DFT results

La2ZnTiO6 (space group P21/c)
functional: GW (G₀W₀@r2SCAN)
computed band gap: 5.0 eV
lab value: band gap = 3.9 eV (powder, diffuse reflectance)

Ti3Zn2Ga (space group Cmmm)
functional: r²SCAN
elongation of the equilibrium shape: 1.12
flatness of the equilibrium shape: 1.01
mean surface energy of the equilibrium shape: 1.818 J/m²
formation energy of a 5 nm particle: -0.142 eV per atom
sphericity of the equilibrium shape: 0.93

CaCuO₂ (space group P4/mmm), +1.5% uniaxial strain along [110], other dimensions held
functional: PBEsol
lowest optical phonon at the zone centre (negative if imaginary): 114.0 cm⁻¹

RbKAgF₆ (space group Cm)
functional: r²SCAN
formation energy: -2.0 eV per atom

IrF₅ (space group C2/c)
functional: r2SCAN+rVV10
mean spins with what they induce (Ir): 2 μB

Li₂Tl₂PaSe₄ (space group C2/m)
functional: r2SCAN+rVV10
nearest neighbours (Li–Se): 2.54 Å
nearest neighbours (Pa–Se): 2.87 Å
nearest neighbours (Tl–Se): 3.33 Å

YScPd₂Ga₂ (space group P-3m1)
functional: r²SCAN
mean Bader basin volume (Y): 15.8 Å³
mean Bader basin volume (Sc): 10.9 Å³
mean Bader basin volume (Pd): 24.0 Å³
mean Bader basin volume (Ga): 18.6 Å³

C3H10N2O2 (space group Pna21)
functional: r2SCAN+rVV10
energy above hull: 73 meV/atom
cohesive energy: 4.12 eV/atom
density: 1.23 g/cm³

Sm₂SCl₄ (space group C2/c)
functional: r²SCAN
vibrational free energy (50 K): 29 meV/atom
vibrational free energy (100 K): 25 meV/atom
vibrational free energy (200 K): 4 meV/atom
vibrational free energy (298 K): -27 meV/atom
vibrational free energy (600 K): -167 meV/atom
vibrational free energy (1000 K): -412 meV/atom

PbTa₂O₆ (space group P4/mmm), +2.25% uniaxial strain along [001], other dimensions held
functional: r²SCAN
mean electronic relative permittivity: 5.518
long-wavelength refractive index (mean over directions): 2.349
birefringence (extraordinary less ordinary index): -0.076

SrZnAsF (space group P4/nmm), at 300 K
functional: r²SCAN
frequency below which heat is carried (50%): 53 cm-1
frequency below which heat is carried (90%): 156 cm-1

Sc₂MgPt₄In (space group P4/mmm)
functional: r²SCAN
interband ε2 (0.5 eV): 92
interband ε2 (0.75 eV): 46
interband ε2 (1 eV): 32
interband ε2 (1.25 eV): 14
interband ε2 (1.5 eV): 9.7
interband ε2 (2 eV): 5.3

Ca2Mg2GeSi (space group P4mm)
functional: HSE06 + SOC
undoped Seebeck coefficient (300 K): 71 μV/K
undoped Seebeck coefficient (600 K): 64 μV/K
undoped Seebeck coefficient (900 K): 46 μV/K

SmPd₅Ag₂ (space group I4/mmm)
functional: PBEsol
resistivity at 300 K of a square wire 8 nm wide: 30.5 μΩ cm

BiGaTeO₆ (space group P312), (10-10)-oriented surface, Ga termination above 2 O and, on the other side, BiO₂ termination above Te
functional: r²SCAN
mean surface energy: 0.92 J/m²
mean tensile surface stress averaged over directions: 0.4 N/m

Ca₂TiSnSi₂O₁₀ (space group P-1)
functional: r²SCAN
rms displacement along one axis at 0 K (Ca): 0.056 Å
rms displacement along one axis at 0 K (Ti): 0.039 Å
rms displacement along one axis at 0 K (Sn): 0.030 Å
rms displacement along one axis at 0 K (Si): 0.040 Å
rms displacement along one axis at 0 K (O): 0.055 Å

Cs2Rb (space group P42/mnm)
functional: r²SCAN
shear modulus: 1 GPa
Young's modulus: 2 GPa

ZrPdAl₂ (space group Cmcm)
functional: r²SCAN
unscreened plasma energy of free electrons: 3.91 eV
least unscreened plasma energy over polarisations: 3.54 eV
lowest plasmon: 15.78 eV
sunlight absorbed by an opaque piece: 46 %
daylight through a 10 nm film: 24 %
width of hyperbolic range: 0.00 eV

Mg₆Sn₂Si (space group Immm)
functional: r2SCAN + SOC
remark: The undoped crystal's own electrons and holes change the coefficient by 10 μV/K or more up to 10¹⁸ per cm³ at 300 K, up to 10¹⁹ at 600 K and up to 10²⁰ at 900 K, and the second set's often at heavier doping and lower temperature too. Those values, of which some even have their sign reversed, hang on the gap, and on giving electrons and holes the same relaxation time. r2SCAN usually makes a gap too narrow. HSE06 gives these bands a gap of 0.26 eV
undoped conductivity over relaxation time (300 K): 0.038 ×10¹⁸ per Ω m s
undoped conductivity over relaxation time (600 K): 1.0 ×10¹⁸ per Ω m s
undoped conductivity over relaxation time (900 K): 4.4 ×10¹⁸ per Ω m s

SmFe₂Al (space group Pmma)
functional: r²SCAN
density: 6.71 g/cm³
energy above competing phases: 23 meV/atom
states at Fermi level: 0.45 per eV per atom

Ta₃Nb₂B₆ (space group Cmmm)
functional: r²SCAN
bulk modulus: 295 GPa

LiBaSb (space group P6₃/mmc), at 300 K
functional: r2SCAN+rVV10
cubic forces at classical thermal displacements percent of harmonic: 18
four phonon percent of heat carrying phonons scattering: 24
tunnelling percent of conductivity: 1

HgTe (space group P3221), Mn substituting for Hg, 1 in 12
functional: WC
computed widest gap near the Fermi level: 0.535 eV
computed gap between filled and empty levels: 0.535 eV
lab value: undoped HgTe (F-43m): band gap = 0.0 eV (300 K)

FeI₂Br (space group Imm2)
functional: r2SCAN+U+rVV10
volume: 34 Å³ per atom